Calculated properties

compound, symmetry, case, theory, remark, result, experimental value
Al1 In1 Se5 Sr2, Cmc2₁, -, r2SCAN+rVV10, -, mean Bader charge (Sr) 1.52 e; mean Bader charge (In) 1.23 e; mean Bader charge (Al) 2.22 e; mean Bader charge (Se) -1.30 e, -
ZnC₄N₂S₄O₈F₁₂ (Zn(TFSI)2), P2₁/c, "(101̄) surface plane, F (out of OF) termination above F (out of NF), C, F, O, SF, O, N (out of NF), CF, O (out of OF), F, O, S, Zn, S, O, F, OF, CF, NF, C, O, F, SF, O, O, SF, F, O, C, NF, CF, OF and F", r2SCAN+rVV10, -, surface energy 0.12 J/m2, -
alpha-AlF3, R-3c, Ti on Al's site, r2SCAN with HSE06 band edges, -, emission width at 300 K (hole capture at charge 0) 0.89 eV, -
Y3IrPtAgIn3, P3, "neutral In interstitial, 27-atom cell, from the pure elements", SevenNet-0 (machine-learned potential), -, formation energy 1.36 eV, -
Cs3 Np2 Se6 U1, C2/m, -, r2SCAN+rVV10, -, mean electron effective mass 0.35 m_e, -
N1 Sc1 Ti1, Pnma, "(100) surface plane, film thickness 8.0 Å", MS-PBEl, "doubtful: the cells may differ in a second way, such as a distortion that only some of them made, so their differences needn't come from the stated change", density of states within about 0.2 eV of the Fermi level 0.830 states/eV per atom, -
Cr5 Ni1 Rh6, Immm, -, r²SCAN, -, nearest neighbours (Cr–Rh) 2.60 Å; nearest neighbours (Ni–Rh) 2.60 Å, -
Ba3 C1 F7 O3 Sc1, Cmcm, "(110) surface plane, Ba termination above 3 F", r²SCAN, -, tensile surface stress averaged over directions 0.1 N/m, -
monoclinic europium(III) oxide, -, -, r²SCAN, without LO-TO splitting, highest zone-center phonon frequency 511 cm-1, "highest zone-centre phonon 579 cm⁻¹ (single crystal, Raman scattering)"
β-iron tetraphosphide, C2/c, -, r2SCAN shifted to the HSE06 gap, -, refractive index at long wavelengths 3.75; electronic permittivity 14.0; refractive index at 589 nm 4.55; birefringence at long wavelengths 0.152; birefringence at 589 nm 0.520; onset of direct absorption at 1 per μm 1.89 eV, -
Al7 Ba2 In1, P4̄m2, -, r²SCAN, -, states at the Fermi level per eV per atom of its element (Ba 5d) 0.19; states at the Fermi level per eV per atom of its element (In 5s) 0.068; states at the Fermi level per eV per atom of its element (In 5p) 0.14; states at the Fermi level per eV per atom of its element (Al 3p) 0.18, -
hexagonal GeSb4Te7, P-3m1, -, HSE06 + spin-orbit coupling, -, electron mass in the lightest direction 0.066 m_e; electron mass in the heaviest direction 1.9 m_e; electron density of states mass 0.12 m_e; effective density of conduction states at 300 K 1.1e+18 per cm³; hole mass 0.078 m_e; hole mass in the lightest direction 0.054 m_e, "hole mass 0.46 m_e (conductivity mass, strongly degenerate p-type)"
TeSe2, P2, -, r2SCAN+rVV10, -, energy above hull 30 meV/atom; cohesive energy 2.62 eV/atom; density 5.41 g/cm³; formation energy with spin-orbit coupling 0.016 eV/atom, -
Rb3KTh2Te6, C2/m, -, r2SCAN+rVV10, -, quadrupole coupling size (Th) 781 MHz; highest NQR line (Th) 211 MHz, -
HfZr2NbZn8, Cm, "neutral Zn-on-Zr antisite (next to 1 Hf, 12 Zn and 3 Zr), 36-atom cell", GGA-PBEsol, -, density of states within about 0.4 eV of the Fermi level 0.783 states/eV per atom, -
BaS3, P21212, -, HSE, -, electronic permittivity 5.05; refractive index 2.25; birefringence 0.390; reflectance below the gap 0.148; electronic polarisability 14.5 Å³ per formula unit, -
Cd2 S5 Se1 Zn4, P1, "+3% strain along [001], no Poisson relaxation", r²SCAN, -, lowest optical phonon at the zone centre (negative if imaginary) 53.35 cm⁻¹; mean electronic relative permittivity 5.666; long-wavelength refractive index (mean over directions) 2.380, -
HAs2PO6, P21/c, -, r2SCAN+rVV10, -, mean Bader charge (H) 0.63 e; mean Bader charge (As) 1.90 e; mean Bader charge (P) 3.87 e; mean Bader charge (O) -1.38 e, -
a-SiO₂/mostly crystalline HfO₂ interface with a 50/50 Be/Nb mixed-oxide layer, -, -, r2SCAN with HSE06's opening, a learned potential made the glass, calculated slab gap 4.375 eV, -
BaAuZn, P63/mmc, -, r²SCAN, -, colour CIELAB (L*) 81; colour CIELAB (a*) -1; colour CIELAB (b*) 4; colour CIELAB (C*) 4, -
Bi1 La2 Pd4 Sn3, P4̄m2, -, r²SCAN, -, states at the Fermi level per eV per atom of its element (La 5d) 0.86; states at the Fermi level per eV per atom of its element (La 4f) 0.11; states at the Fermi level per eV per atom of its element (Pd 4d) 0.30; states at the Fermi level per eV per atom of its element (Sn 5s) 0.056; states at the Fermi level per eV per atom of its element (Sn 5p) 0.61; states at the Fermi level per eV per atom of its element (Bi 6s) 0.12, -
Ir3 Y1 Zn2, P6/mmm, -, r²SCAN, -, mean Bader charge (Y) 1.90 e; mean Bader charge (Ir) -0.86 e; mean Bader charge (Zn) 0.33 e, -
Ga1 Pd1 Pt2, Fmmm, -, r²SCAN, -, elastic constant (C11) 259 GPa; elastic constant (C12) 188 GPa; elastic constant (C13) 194 GPa; elastic constant (C22) 236 GPa; elastic constant (C23) 175 GPa; elastic constant (C33) 285 GPa, -
Mn4O3(SO4), P1, -, r2SCAN+U, -, volume 16.0 Å³/atom, -
K2Sc2PaS6, C2/m, -, r2SCAN+rVV10, -, site moments (Pa) 0.87 μB, -
Ir5 Mo4 V1, P4/mmm, -, r²SCAN, -, states at the Fermi level per eV per atom of its element (V 3d) 1.33; states at the Fermi level per eV per atom of its element (Mo 4d) 0.57; states at the Fermi level per eV per atom of its element (Ir 5d) 0.35, -
Ag1 Ba1 S1 Te2 Y1, Cmcm, -, r²SCAN, -, volume 29.6 Å³/atom, -
I4/mmm Ca2ZnN2(110) on C2/c BiVO4(110), -, -, r2SCAN+rVV10 with HSE06 band edges, -, valence offset (film less substrate) 1.98 eV, -
MnPd14Sn, P4/mmm, -, r²SCAN, -, resistivity times mean free path along worst axis 11.7 ×10⁻¹⁶ Ω m²; spin polarisation of current 5 %, -
Cs3NaTc2O8, C2/m, -, r²SCAN, -, nearest neighbours (Tc–O) 1.75 Å; nearest neighbours (Na–O) 2.51 Å; nearest neighbours (Cs–O) 2.93 Å, -
Pt1 Sn6 Sr2, P3̄m1, -, r²SCAN, -, interband ε2 (3 eV) 14; interband ε2 (5 eV) 5.5, -
Ca1 O3 Sr2, P3̄m1, "(101̄1) surface plane, half a plane of Sr termination above O and Ca, from the bulk band edges", r²SCAN, -, surface ionization energy 3.47 eV, -